DFT results

Zr₂Pd₃Cu₂ (C2/m) | r²SCAN | interband ε2 (3 eV): 19 | interband ε2 (5 eV): 11
zinc blende boron arsenide, silicon incorporated on the arsenic sublattice paired with a hydrogen interstitial defect (Si_As–Hᵢ) | HSE06 (remark: shallow levels aren't counted) | highest stable charge: 0 e | lowest stable charge: -2 e
In₃Ga₅P₈ (Amm2), neutral gallium monovacancy (V_Ga) (site 2 of 3), 32-atom cell, from the pure elements | r2SCAN+D4 | formation energy: 4.67 eV
Ti₅ZnAl₄ (P4/mmm) | r²SCAN | shear modulus: 77.4 GPa | Young's modulus: 191 GPa | Poisson ratio: 0.23 | density: 4.29 g/cm³ | hydrostatic bulk modulus: 119 GPa | universal anisotropy index: 0.94
Ca₂Mg₃In (R3̄m) | r²SCAN | interband ε2 (3 eV): 6.6 | interband ε2 (5 eV): 3.2
Cd2Sn2NAs3 (C2) | SOGGA | lowest optical phonon at the zone centre (negative if imaginary): 43.26 cm⁻¹
Cs₂SiBr₆ (Fm3̄m) | r2SCAN+SOC | r2SCAN gap with the coupling: 1.93 eV
PbSnTe₂ (R3m) | r2SCAN+SOC (remark: The undoped crystal's own electrons and holes change the coefficient by 10 μV/K or more up to 10¹⁹ per cm³ at 300 K, up to 10²⁰ at 600 K and up to 10²⁰ at 900 K, and the second set's often at heavier doping and lower temperature too. Those values, of which some even have their sign reversed, hang on the gap, and on giving electrons and holes the same relaxation time. r2SCAN usually makes a gap too narrow. HSE06 gives these bands a gap of 0.16 eV) | undoped Seebeck coefficient (300 K): -22 μV/K | undoped Seebeck coefficient (600 K): -39 μV/K | undoped Seebeck coefficient (900 K): -47 μV/K
Zn2Si2PAs3 (C2), +1% biaxial strain in the (001) plane | PBEsol (remark: doubtful) | static dielectric constant: 14.2
Mg3ZnO4 (P-43m), interstitial Mg, in the growth that favours it most | r2SCAN with HSE06 band edges (remark: further charges may be stable) | formation energy with Fermi level in mid gap: 2.21 eV
Fr₂Mg₂(SO₄)₃ (P2₁3) | HSE06 | magnetic moment: 0.00 μB/atom
Rh (100)/ZnTe (100) stack | r2SCAN+rVV10 | shortest distance across: 2.50 Å | interface dipole: -0.77 eV
manganous phosphate (Mn₃(PO₄)₂) (P1̄) | r2SCAN+U shifted to the HSE06 gap | onset of direct absorption at 1 per μm: 5.51 eV | calculated onset above band gap: 0.90 eV | onset of direct absorption at 10 per μm: 6.60 eV | direct absorption at 589 nm: 0.00 per μm | efficiency of an ideal solar cell 0.5 μm thick by direct absorption: 0.0 %
MgZnO₂ (P3m1) | r²SCAN | electron Frohlich coupling: 1.34 | electron polaron binding: 98 meV | electron polaron mass: 0.37 m_e | hole Frohlich coupling: 3.92 | hole polaron binding: 299 meV | hole polaron mass: 11 m_e
Ca₄Te₃S (P2/c) | HSE06 | calculated band gap: 2.26 eV
KAg₃O₂ (Ibam) | r²SCAN | energy above hull: 16 meV/atom | cohesive energy: 3.03 eV/atom | density: 6.03 g/cm³
NdMnO₄ (I4₁/amd) | r2SCAN+U (remark: 4f levels left out) | energy above hull: 59 meV/atom | density: 5.10 g/cm³ | net moment without 4f moments: 0.00 μB per formula unit
melt-quenched amorphous In₀.₆₅Zn₀.₃₅O₁.₃₃ | r2SCAN+rVV10 (remark: a learned potential made the glass) | harmonic heat capacity (100 K): 0.184 J/(g K) | harmonic heat capacity (150 K): 0.263 J/(g K) | harmonic heat capacity (200 K): 0.322 J/(g K) | harmonic heat capacity (250 K): 0.364 J/(g K) | harmonic heat capacity (300 K): 0.393 J/(g K) | harmonic heat capacity (400 K): 0.429 J/(g K)
Na2TlNp3Te6 (C2/m) | r2SCAN+rVV10 | volume: 34.0 Å³/atom
MgFeF₆ (R3̄), +2.4% biaxial strain in the (0001) plane, other dimensions held | PBEsol | calculated band gap: 0.00 eV
amorphous SiO2/largely crystalline HfO2 with an oxide layer of 75% Li and 25% Sr | r2SCAN with HSE06's opening (remark: a learned potential made the glass) | calculated slab gap: 4.979 eV
YAgZnGa₂ (I4̄m2) | r²SCAN | quadrupole coupling size (Zn): 3.92 MHz | highest NQR line (Zn): 1.18 MHz | field gradient Vzz (Ga): 0.92 ×10²¹ V/m² | field gradient's asymmetry (Ga): 0.23 | quadrupole coupling size (Ga): 3.81 MHz | highest NQR line (Ga): 1.92 MHz
Y3In (P4/mmm) | r²SCAN | resistivity from phonons at 300 K (in the basal plane): 78.46 μΩ cm | resistivity from phonons at 300 K (along c): 108.9 μΩ cm | electron-phonon coupling constant λ: 0.584 | electrons' mean free path at 300 K: 2.561 nm
Zr₂TiPd (P4/mmm) | r²SCAN | states at the Fermi level per eV per atom of its element (Zr 4d): 0.94 | states at the Fermi level per eV per atom of its element (Ti 3d): 0.72 | states at the Fermi level per eV per atom of its element (Pd 4d): 0.25
B1 cadmium telluride, -1.5% biaxial strain in the (110) plane | MS-B86bl | volume: 27.6 Å³/atom [experiment: unstrained CdTe (F-43m): volume 34.01 Å³/atom (diffraction)]
SrAu₂ (Imma) | r²SCAN | interband ε2 (0.5 eV): 42 | interband ε2 (0.75 eV): 20 | interband ε2 (1 eV): 10 | interband ε2 (1.25 eV): 6.9 | interband ε2 (1.5 eV): 6.9 | interband ε2 (2 eV): 13
Nd₂O₃ (0001)/Sr₂NI (0001) stack | r2SCAN+rVV10 | work of separation: 0.43 J/m² | shortest distance across: 3.34 Å | interface dipole: 0.10 eV
Sr₂Ir₃ (Cmce) | r²SCAN | mean Bader basin volume (Sr): 18.5 Å³ | mean Bader basin volume (Ir): 25.6 Å³
Al₄As₂O₉ (Pbam), at 300 K | r²SCAN | frequency below which heat is carried in 100 nm grains (50%): 109 cm-1 | frequency below which heat is carried in 100 nm grains (90%): 353 cm-1
LaCuS2 (P21/c) | r²SCAN | elastic constant (C46): -4.4 GPa
SrCaSe4 (Cmmm) | SevenNet-l3i5 (machine-learned potential) | volume: 28.7 Å³/atom
Ca₂Pd₂Sn₃ (C2/m) | r²SCAN | resistivity times mean free path along worst axis: 20.7 ×10⁻¹⁶ Ω m²